formula  symmetry  method  remark  result  observed
CoNa2O3  Fddd, orthorhombic  r²SCAN  -  maximum local moment m_max 0.83 μ_B; magnetization 0.00 T; energy change from FM to the most stable non-FM ordering -14 meV per magnetic atom  -
ordered Sr0.5Ca0.5  Pm-3m, cubic  r²SCAN  the magnetic order is undecided  maximum local moment m_max 0.08 μ_B; magnetization 0.04 T; magnitude of the spin polarisation of the Fermi-level density of states 40 %; energy change from FM to the most stable non-FM ordering 2 meV per magnetic atom  -
NiCaO3  Pnma, orthorhombic  r2SCAN+U  -  maximum local moment m_max 0.81 μ_B; magnetization 0.00 T; magnitude of the spin polarisation of the Fermi-level density of states 100 %; energy change from FM to the most stable non-FM ordering 38 meV per magnetic atom  -
Ni6FeY2  R-3m, rhombohedral  r²SCAN  -  maximum local moment m_max 2.98 μ_B; magnetization 0.00 T; magnitude of the spin polarisation of the Fermi-level density of states 0.0 %; energy change from FM to the most stable non-FM ordering -9 meV per magnetic atom  -
OsOCl2  Immm, orthorhombic  r2SCAN+rVV10  -  maximum local moment m_max 0.39 μ_B; magnetization 0.00 T  -
UAsSe  P4/nmm, tetragonal  GGA-PBE  -  maximum local moment m_max 2.18 μ_B; magnetization 0.42 T; magnitude of the spin polarisation of the Fermi-level density of states 88 %; energy change from FM to the most stable non-FM ordering 15 meV per magnetic atom  ordered moment 1.5 μB (ZrSiS type, for U), saturation moment per atom 0.43 μB (4.2 K, spontaneous moment from easy-axis magnetisation)
Na9PdO5  R3m  r²SCAN  the magnetic order is undecided  maximum local moment m_max 0.44 μ_B; magnetization 0.05 T; magnitude of the spin polarisation of the Fermi-level density of states 99 %; energy change from FM to the most stable non-FM ordering 3 meV per magnetic atom  -
L12 HgTi3  -  r²SCAN  -  maximum local moment m_max 1.13 μ_B; magnetization 0.67 T; magnitude of the spin polarisation of the Fermi-level density of states 67 %; energy change from FM to the most stable non-FM ordering 26 meV per magnetic atom  -
HfNiLi2O4  I-4m2, tetragonal  r²SCAN  -  maximum local moment m_max 1.58 μ_B; magnetization 0.00 T; energy change from FM to the most stable non-FM ordering -131 meV per magnetic atom  -
IrRu3Gd2  P6_3/mmc, hexagonal  r²SCAN  -  maximum local moment m_max 7.15 μ_B; magnetization 1.42 T; magnitude of the spin polarisation of the Fermi-level density of states 12 %  -
ZrMnSn  P-62m  r²SCAN  -  maximum local moment m_max 3.77 μ_B; magnetization 0.56 T; magnitude of the spin polarisation of the Fermi-level density of states 7 %; energy change from FM to the most stable non-FM ordering 56 meV per magnetic atom  -
Ni4Li3O8  C2, monoclinic  r2SCAN+U  the magnetic order is undecided  maximum local moment m_max 0.96 μ_B; magnetization 0.09 T; energy change from FM to the most stable non-FM ordering -4 meV per magnetic atom  -
IrRuO4  Cmmm, orthorhombic  r²SCAN  -  maximum local moment m_max 0.50 μ_B; magnetization 0.00 T; magnitude of the spin polarisation of the Fermi-level density of states 0.0 %; energy change from FM to the most stable non-FM ordering -16 meV per magnetic atom  -
NiTmO3  P2_1/c, monoclinic  r2SCAN+U  4f moments left out  maximum local moment m_max 1.48 μ_B; magnetization 0.23 T; energy change from FM to the most stable non-FM ordering 24 meV per magnetic atom  -
Ni2Pb2F15  P1, triclinic  r²SCAN  -  maximum local moment m_max 0.87 μ_B; magnetization 0.00 T  -
AlCuMn2Ba2P4  Pccm, orthorhombic  r²SCAN  -  maximum local moment m_max 3.67 μ_B; magnetization 0.00 T; energy change from FM to the most stable non-FM ordering -524 meV per magnetic atom  -
A15 AuV3  -  r²SCAN  -  maximum local moment m_max 1.15 μ_B; magnetization 0.00 T; magnitude of the spin polarisation of the Fermi-level density of states 0.0 %; energy change from FM to the most stable non-FM ordering -40 meV per magnetic atom  -
TiScAs2  R-3m, rhombohedral  r²SCAN  -  maximum local moment m_max 0.36 μ_B; magnetization 0.06 T; magnitude of the spin polarisation of the Fermi-level density of states 35 %; energy change from FM to the most stable non-FM ordering 6 meV per magnetic atom  -
triclinic CeP5O14  -  r²SCAN  the magnetic order is undecided  maximum local moment m_max 0.95 μ_B; magnetization 0.04 T; energy change from FM to the most stable non-FM ordering -4 meV per magnetic atom  -
MnKO2  Pmn2_1, orthorhombic  r2SCAN+U+rVV10  -  maximum local moment m_max 3.30 μ_B; magnetization 0.00 T; energy change from FM to the most stable non-FM ordering -47 meV per magnetic atom  -
Cr4FeGaSi2  I4/mcm  GGA-PBEsol  -  maximum local moment m_max 1.57 μ_B; magnetization 0.31 T; magnitude of the spin polarisation of the Fermi-level density of states 1 %; energy change from FM to the most stable non-FM ordering 235 meV per magnetic atom  -
Pd2SrO4  I4_1/a, tetragonal  r²SCAN  -  maximum local moment m_max 0.47 μ_B; magnetization 0.25 T; magnitude of the spin polarisation of the Fermi-level density of states 84 %; energy change from FM to the most stable non-FM ordering 31 meV per magnetic atom  -
GdBaRbH6  Imm2, orthorhombic  r²SCAN  -  maximum local moment m_max 6.85 μ_B; magnetization 0.00 T; energy change from FM to the most stable non-FM ordering -1 meV per magnetic atom  -
Fe2LiF6  P4_2/mnm, tetragonal  r2SCAN+rVV10  -  maximum local moment m_max 3.74 μ_B; magnetization 0.00 T; energy change from FM to the most stable non-FM ordering -51 meV per magnetic atom  -